Calculated properties

aluminium monoxycarbide (Al2CO) (P-4m2)
functional: MACE-MPA-0 (machine-learned potential)
elastic constant C44: 113.8 GPa
Voigt-Reuss-Hill Poisson ratio ν_VRH: 0.273
v_L (polycrystal): 9.929 km/s
polycrystalline transverse sound velocity: 5.545 km/s
θ_D from elastic constants: 819.5 K

Ga4Sr (I4/mmm)
functional: DFT-r2SCAN
average volume per atom: 20.9 Å³/atom
measured: volume 21.22 Å³/atom (120 K, diffraction)